DFT results

[r2SCAN] Ca3Zn8Ga (R3m): electron occupation of the 3d subshell per zinc atom = 10, band center ε_3d − E_F of occupied Zn states = -7.54 eV, electron occupation of the 4s subshell per gallium atom = 1.8, band center ε_4s − E_F of occupied Ga states = -5.79 eV, electron occupation of the 4p subshell per gallium atom = 3.2, band center ε_4p − E_F of occupied Ga states = -2.72 eV
[r2SCAN+SOC] Bi4Se3S3 (Pmc21) (remark: The undoped crystal's own electrons and holes change the coefficient by 10 μV/K or more up to 10¹⁹ per cm³ at 900 K, and the second set's often at heavier doping and lower temperature too. Those values hang on the gap, and on giving electrons and holes the same relaxation time. r2SCAN usually makes a gap too narrow. HSE06 gives these bands a gap of 1.11 eV): intrinsic Seebeck coefficient at 600 K = -277 μV/K, intrinsic Seebeck coefficient at 900 K = -234 μV/K
[r2SCAN+U] InGaTiO5 (P-1): average volume per atom = 11.1 Å³ per atom
[r2SCAN+rVV10] FrAlTe2 (C2/c): calculated bandgap energy = 2.31 eV
[r2SCAN] Ir3InAl2 (P4/mmm): stiffness matrix element C11 = 401 GPa, stiffness matrix element C12 = 121 GPa, stiffness matrix element C13 = 170 GPa, stiffness matrix element C33 = 316 GPa, stiffness matrix element C44 = 101 GPa, stiffness matrix element C66 = 106 GPa
[r2SCAN] Sr2AgIn6 (C2/m): electron occupation of the 4d subshell per silver atom = 9.8, band center ε_4d − E_F of occupied Ag states = -5.16 eV, electron occupation of the 5s subshell per indium atom = 1.3, band center ε_5s − E_F of occupied In states = -5.22 eV, electron occupation of the 5p subshell per indium atom = 2.2, band center ε_5p − E_F of occupied In states = -2.72 eV
[r2SCAN+U] ferrous selenate (Cmcm): stiffness matrix element C11 = 177 GPa, stiffness matrix element C12 = 54.8 GPa, stiffness matrix element C13 = 57.8 GPa, stiffness matrix element C22 = 93.0 GPa, stiffness matrix element C23 = 37.8 GPa, stiffness matrix element C33 = 76.0 GPa
[r2SCAN] LaMgCuP2 (P3m1): m_h (∥ ab) = 0.44 mₑ, hole mass parallel to the c-axis = 0.90 mₑ
[r2SCAN] Fe2PtGe (P4/mmm): average volume per atom = 13.6 Å³ per atom
[r2SCAN and r2SCAN+rVV10] CuAuGa2Te4 (I-4): electronic dielectric constant = 13.4, ionic part of the relative permittivity = 2.36, refraction index = 3.66, optical birefringence = 0.008, reflectivity below the band gap = 0.326, electronic polarizability volume = 43.4 Å³ per formula unit
[r2SCAN] ScVC2 (P63/mmc): DOS at E_F = 0.32 per eV per atom
[r2SCAN+rVV10 shifted to the HSE06 gap] Te2SeO7 (Pmn21): static index of refraction (electronic only) = 2.00, electronic dielectric constant = 4.01, real part of the complex refractive index at 589 nm = 2.06, long-wavelength birefringence = 0.056, birefringence Δn at 589 nm = 0.059, Abbe number V_d = 26
[PBEsol] TiNiGa (I4mm): elastic stiffness c13 = 137.6 GPa, elastic stiffness c33 = 202.7 GPa, elastic stiffness c44 = 93.09 GPa, free-carrier plasma energy averaged over all directions = 3.953 eV, intraband plasma energy for polarisation parallel to the basal plane = 3.699 eV, bare c-axis plasma frequency ω_p,c = 4.416 eV
[PBEsol+D3(BJ)] antifluorite dimagnesium silicide, (111) plane strained biaxially by -1%: average volume per atom = 20.4 Å³ per atom [experimental value: unstrained Mg2Si (Fm-3m): volume = 21.22 Å³/atom (diffraction)]
[r2SCAN] ScHfFeCo (F-43m): formation energy = -0.19 eV per atom
[r2SCAN] ZnNbPt2 (P4/mmm), lattice parameters set to MgNbPt2 values (remark: without LO-TO splitting): highest Γ-point phonon frequency = 213 cm-1
[vdW-DF2] TiNbRu3Ga (Amm2), [001] axis strained by +3%, remaining dimensions unchanged: near-Fermi-level density of states (DOS, window half-width ≈ 0.2 eV) = 0.247 states/eV per atom, E_strain = 10.69 meV/atom, stress along the uniaxial loading direction (positive for tension) = 7.631 GPa
[PBEsol] RbZn4As3 (P4/mmm), -0.5% biaxial strain in the (001) plane: unit-cell edge length a = 4.114 Å, lattice constant c = 10.26 Å, ρ = 5.470 g cm⁻³, average nearest-neighbor distance ⟨d_NN⟩ = 2.641 Å, minimum first-shell distance around As = 2.485 Å, longest As–X distance (X = first-shell neighbor) = 2.620 Å [experimental value: unstrained RbZn4As3 (P4/mmm): a = 4.171, c = 10.355 Å (200 K, diffraction)]
[PBE0] bixbyite indium sesquioxide (Ia-3), Si_{In}-V_{In} (remark: the host may rearrange around Si_In–v_In(+1)): metastable charge-state transition level (+/0) referenced to the VBM = 2.35 eV
[r2SCAN] Y2CoCuSn2 (P21/m): ρ = 7.03 g cm⁻³, E_hull (compound itself excluded from the hull) = 50 meV/atom, atomization energy per atom = 4.47 eV per atom, N(E_F) = 0.35 per eV per atom
[r2SCAN] KBOC (R3m), evaluated at temperature T = 600 K: κ_lat = 1.3 W/(m K), isotope-pure lattice thermal conductivity (LTC) = 1.4 W/(m K), phonon thermal conductivity κ_ph in grains of size 100 nm = 1.3 W/(m K), phonon thermal diffusivity = 0.51 mm²/s, C_V per unit volume = 2.60 MJ/(m³ K)
[r2SCAN] YAg2SnS4 (P2/m): DOS at E_F = 0.16 per eV per atom
[HSE06] monoclinic gallia, S_{O}-O_{i} (remark: S_O–O_i(+4) can rearrange into a lower defect; S_O–O_i(+4) may not be converged; S_O–O_i(+2) has rearranged away from the named sites; the host may rearrange around S_O–O_i(+4)): charge-state transition level (4+/2+) referenced to the VBM = 0.33 eV, charge-state transition level (4+/2+) under the CBM = 3.85 eV
[HSE06] Mo2RhAl (P4/mmm): elastic stiffness c13 = 182.9 GPa, elastic stiffness c33 = 316.5 GPa, elastic stiffness c44 = 162.8 GPa, polycrystalline Poisson's ratio ν (Hill average) = 0.295, v_L (polycrystal) = 6.554 km s⁻¹, transverse elastic wave velocity in the polycrystal = 3.533 km s⁻¹